Calculated properties

We ran r²SCAN on Ir₂MgCa₂ (space group C2/c) and found that its magnitude of the Mg quadrupole coupling constant is 12.5 MHz and its frequency of the uppermost Mg NQR line is 3.63 MHz.
We ran r²SCAN on MnCoAs (space group Pnma) and found that its spontaneous magnetization is 0.90 T and its degree of spin polarisation at the Fermi energy is -7 %.
We ran r2SCAN+rVV10 with HSE06 band edges on a vanadium-for-Ge substitution in Hg₂GeO₄ (space group Fddd) and found that its (+1/0) charge transition level below the CBM is 0.04 eV.
When the (0001) surface plane of Zn₂CaP₂ (space group P-3m1) is calculated with r²SCAN, the surface energy per unit area is 0.57 J/m².
We ran r2SCAN with HSE06 band edges on a vacant Zn site (VZn) in double perovskite MoZnBa₂O₆ (at the allowed chemical potentials that minimize its formation energy) and found that its midgap formation energy is 1.59 eV.
We ran r²SCAN on inverse perovskite TlCa₃N and found that its rigidity modulus is 38 GPa and its Young's modulus is 92 GPa.
When the Si–Ta complex (SiHf–TaHf) in monoclinic HfO₂ is calculated with HSE (remark: some electrons of Si_Hf–Ta_Hf(-3) may be the host's own; some electrons of Si_Hf(-2) may be the host's own), the binding energy E_b for n-type limit, E_F = E_c (> 0 is attractive) is -0.18 eV.
When GaInAu₂Te₄ (space group I-4) is calculated with r2SCAN+rVV10, the 450 nm reflectance is 33 %, the 550 nm reflectance is 32 %, the 633 nm reflectance is 36 % and the 650 nm reflectance is 38 %.
Experiment gives MgTe (F-43m) a band gap of 3.5 eV (quoted in the Experimental column of Table 1). We ran B1WC on MgTe (space group F-43m) and found that its theoretical minimum direct band gap is 3.234 eV.
We ran r²SCAN on AgPd₆Ba₁₂ (space group Im-3) and found that its mean Bader effective charge Q_B of Ba is 0.92 e, its mean Bader effective charge Q_B of Pd is -1.46 e and its mean Bader effective charge Q_B of Ag is -1.48 e.
We ran r2SCAN+rVV10 on Rb4Fe2S5 (space group P-1) and found that its mean Bader effective charge Q_B of Rb is 0.81 e, its mean Bader effective charge Q_B of Fe is 1.14 e and its mean Bader effective charge Q_B of S is -1.10 e.
We ran r2SCAN + spin-orbit coupling on holes in Be₂CaP₂ (space group P-3m1) (remark: The undoped crystal's own electrons and holes change the coefficient by 10 μV/K or more up to 10¹⁸ per cm³ at 900 K, and the second set's often at heavier doping and lower temperature too. Those values hang on the gap, and on giving electrons and holes the same relaxation time. r2SCAN usually makes a gap too narrow. HSE06 gives these bands a gap of 1.36 eV) and found that its thermopower S with 1e+18 carriers/cm³ at 600 K is 535 μV/K, its thermopower S with 1e+19 carriers/cm³ at 600 K is 340 μV/K, its thermopower S with 1e+20 carriers/cm³ at 600 K is 160 μV/K and its thermopower S with 1e+21 carriers/cm³ at 600 K is 53 μV/K.
We ran r²SCAN on Al₇Ba₂Si (space group P-4m2) and found that its smallest aluminum–aluminum separation d_min is 2.66 Å, its nearest-neighbour bond length d(Al–Si) is 2.66 Å and its nearest-neighbour bond length d(Ba–Al) is 3.52 Å.
We ran r2SCAN + spin-orbit coupling on Na₂RbI₃ (space group Immm) and found that its spin splitting ΔE_VB is 0.00 meV, its valence-band linear Rashba/Dresselhaus spin-splitting coefficient is 0.00 eV Å, its magnitude of the conduction-band spin splitting is 0.00 meV and its conduction band spin splitting parameter α_c is 0.00 eV Å.
When AlSc₈Ba₁₆Li₈Si₁₅ (space group P1) is calculated with r²SCAN, the D_calc is 3.65 g/cc, the ΔE vs. competing phases is -4 meV per atom, the cohesion energy is 3.66 eV per atom and the electronic density of states at the Fermi level N(E_F) is 0.03 per eV per atom.
When Mg2GeO4 (space group Pnma) is calculated with r2SCAN + spin-orbit coupling, the spin splitting ΔE_VB is 0.00 meV, the valence-band linear Rashba/Dresselhaus spin-splitting coefficient is 0.00 eV Å, the magnitude of the conduction-band spin splitting is 0.00 meV and the conduction band spin splitting parameter α_c is 0.00 eV Å.
We ran r²SCAN on Rh₂Cd₂Ge (space group C2/m) and found that its V/N is 17.6 A^3/atom.
When ZnAg₄Y₅ (space group P4/mmm) is calculated with r²SCAN (remark: metallic, and in good metals electrons carry most of the heat), the B/G is 2.23, the longitudinal sound velocity is 4.13 km/s, the v_t is 2.19 km/s, the average acoustic velocity is 2.45 km/s, the Debye temperature T_D is 254 K and the κ_min is 0.58 W/m-K.
We ran r²SCAN on CaIn2PbBr6 (space group R3) (+3% uniaxial strain along [0001]) and found that its theoretical minimum direct band gap is 3.492 eV.
When Sc₂ZnO (space group R-3m) (same cell size and shape as MgSc₂O) is calculated with r²SCAN, the average nearest-neighbor distance is 2.493 Å and the mean bond length between the Zn site and its 12 nearest neighbours is 3.173 Å.
When A15 HgTi₃ (space group Pm-3n) is calculated with r²SCAN, the CIE 1976 lightness is 82, the colour parameter a* is 0.00, the CIE 1976 b* coordinate is 9 and the C* is 9.
We ran r²SCAN on Ga₂CrTi₃C₂ (space group P3m1) (remark: metallic, and in good metals electrons carry most of the heat) and found that its B/G is 1.24, its longitudinal sound velocity is 7.27 km/s, its v_t is 4.53 km/s, its average acoustic velocity is 4.99 km/s, its Debye temperature T_D is 631 K and its κ_min is 1.6 W/m-K.
When SnIn₅Sr₃Ba₂ (space group P-6m2) is calculated with r²SCAN, the Im ε_inter at ħω = 3 eV is 12 and the Im ε_inter at ħω = 5 eV is 4.2.
We ran HSE06 + spin-orbit coupling on ZnBiAgO₄ (space group Imma) and found that its Seebeck coefficient along a at zero doping and T = 300 K is -476 μV/K, its Seebeck coefficient along a at zero doping and T = 600 K is -251 μV/K, its Seebeck coefficient along a at zero doping and T = 900 K is -185 μV/K, its Seebeck tensor component S_bb at 300 K without doping is -498 μV/K, its Seebeck tensor component S_bb at 600 K without doping is -256 μV/K and its Seebeck tensor component S_bb at 900 K without doping is -190 μV/K.
We ran r²SCAN on Ga₂CuRh₄Cr (space group P4/mmm) and found that its free-carrier plasma frequency is 2.99 eV, its r.m.s. Fermi speed is 3.53 ×10⁵ m/s, its ρ·λ is 21.2 ×10⁻¹⁶ Ω m², its minimum unscreened plasma frequency is 2.99 eV, its largest intraband plasma frequency is 3.00 eV and its electrical resistivity times electron mean free path (ρ·λ) for transport along the best axis is 19.7 ×10⁻¹⁶ Ω m².
When TlGdSe2 (space group R-3m) is calculated with r2SCAN+rVV10, the elastic constant C11 is 80.4 GPa, the elastic constant C12 is 22.9 GPa, the elastic constant C13 is 30.5 GPa, the elastic constant C33 is 74.8 GPa, the elastic constant C44 is 29.7 GPa and the elastic constant C14 is 12.1 GPa.
We ran r2SCAN+D3(BJ)-ATM on VS2 (space group P63mc) (remark: not the ground state; doubtful) and found that its V/N is 17.3 A^3/atom.
We ran SevenNet-0+D3(BJ) (machine-learned potential) on BiAu₃La₃SbPH₃ (space group R3) and found that its V/N is 19.6 A^3/atom.
We ran r2SCAN with HSE06 band edges on a Ni-for-Sr substitution (NiSr) in SrBa₅O₆ (space group C2/m) (at the allowed chemical potentials that minimize its formation energy) and found that its midgap formation energy is 1.60 eV.
When Sr2Ta2O7 (space group C2/m) is calculated with r²SCAN, the number of electrons in occupied 5d states per Ta atom is 2.4, the DOS-weighted average of E − E_VBM over occupied Ta 5d states is -2.72 eV, the number of electrons in occupied 2p states per O atom is 5.0 and the DOS-weighted average of E − E_VBM over occupied O 2p states is -1.56 eV.
When Sn₇Ti₃ScSbO₁₆ (space group C2/m) is calculated with HSE, the theoretical bandgap energy is 1.90 eV.
When a dilute Sn solute in ScTi2N3 (space group Immm) is calculated with r²SCAN (remark: it replaces Ti; with a chemical potential of -2.86 eV for the replaced atom), the solution enthalpy referenced to the pure solute element is 3.39 eV.